Computed values

* SrNbF6 in Fm-3m: r2SCAN reflectance at 589 nm 2.750 %, refractive index at 589 nm 1.398, extinction coefficient at 589 nm 0.002, extinction coefficient at 193 nm 0.005
* amorphous Ga50In27Sn23 oxide: r2SCAN+rVV10 (remark: a learned potential made the glass; this method failed its lab check; its conductivities tend to be low) Allen-Feldman thermal conductivity (600 K) 0.956 W/(m K)
* radium chloride in Fm-3m: r2SCAN+rVV10 electron density of states mass 0.38 m_e, effective density of conduction states at 300 K 5.8e+18 per cm³, distance to the next conduction band 1.29 eV, hole mass 2.1 m_e, hole density of states mass 12 m_e, effective density of valence states at 300 K 1.1e+21 per cm³
* gamma-indium monoselenide in R3m: r2SCAN+rVV10 hole mass (in the ab plane) 1.6 m_e, hole mass (along c) 0.11 m_e; vs experiment: hole mass = 0.73 m_e (3-layer polytype, in the basal plane, photoluminescence of acceptor levels), hole mass = 0.17 m_e (gamma-rhombohedral, along c, quoted measured value from earlier work)
* BaFeRuP2 in I-4m2: r2SCAN plasma frequency 1.25 eV, rms Fermi velocity 2.51 ×10⁵ m/s, resistivity times mean free path 85.6 ×10⁻¹⁶ Ω m², lowest plasma frequency 1.19 eV, highest plasma frequency 1.28 eV, resistivity times mean free path along best axis 75.3 ×10⁻¹⁶ Ω m²
* KCuHfS3 in Cmcm, mobile electrons: r2SCAN + spin-orbit coupling (remark: The undoped crystal's own electrons and holes change the coefficient by 10 μV/K or more up to 10¹⁸ per cm³ at 900 K, and the second set's often at heavier doping and lower temperature too. Those values hang on the gap, and on giving electrons and holes the same relaxation time. r2SCAN usually makes a gap too narrow. HSE06 gives these bands a gap of 1.64 eV) Seebeck coefficient at 300 K (doping 1e+18 per cm³) -604 μV/K, Seebeck coefficient at 300 K (doping 1e+19 per cm³) -407 μV/K, Seebeck coefficient at 300 K (doping 1e+20 per cm³) -218 μV/K, Seebeck coefficient at 300 K (doping 1e+21 per cm³) -66 μV/K
* Y4PdPt2 in R-3m: r2SCAN field gradient Vzz (Pd) 0.44 ×10²¹ V/m², field gradient's asymmetry (Pd) 0.00, quadrupole coupling size (Pd) 6.99 MHz, highest NQR line (Pd) 2.10 MHz
* Ag2CuO2 in Immm: HSE06 sizes of the largest moments within atomic spheres (Cu) 0.68 μB, sizes of the largest moments within atomic spheres (O) 0.16 μB